Computed values

r2SCAN meta-GGA predicts that CsCl-type TaMo has a volume of 16.6 Å³/atom.
GW (G0W0@PBE) predicts that MgZn2O3 (#119) (+2% biaxial strain in the (100) plane) has a calculated smallest direct gap of 2.780 eV. In experiments on MgZn2O3 (alloy, P63mc), the band gap is 3.99 eV (film, optical transmission).
GFN1-xTB (tight binding) gives SiC (#156) (at 5 GPa) a mean electron effective mass of 0.60 m_e. Measurements on SiC (phase not stated) at ambient pressure find an electron mass of 0.6 m_e (mean value).
r2SCANh gives K2PtH6 (#225) a volume of 14.8 Å³/atom.
GGA-PBEsol predicts that TiZr2N3 (#139) (on the lattice of HfZr2N3) has a density of states within about 0.2 eV of the Fermi level of 0.384 states/eV per atom, a Drude plasma energy (mean over directions) of 6.833 eV, a Drude plasma energy (in the basal plane) of 7.678 eV, a Drude plasma energy (along c) of 4.708 eV, a resistivity times mean free path, ρλ (mean over directions) of 7.896 10⁻¹⁶ Ω m² and a resistivity times mean free path, ρλ (in the basal plane) of 6.556 10⁻¹⁶ Ω m².
DFT-LDA gives IrSb (#194) (compare: mixture) a calculated band gap in LDA of 0.00 eV.
GGA-PBE predicts that AlB2-type MgB2 (-1% uniaxial strain along [11-20]) has a volume of 9.5 Å³/atom. Measurements on unstrained MgB2 (P6/mmm) find a volume of 9.68 Å³/atom (diffraction).
r2SCAN meta-GGA predicts that CsVB2O6 (#9) (remark: without LO-TO splitting) has a highest zone-center phonon frequency of 1444 cm-1.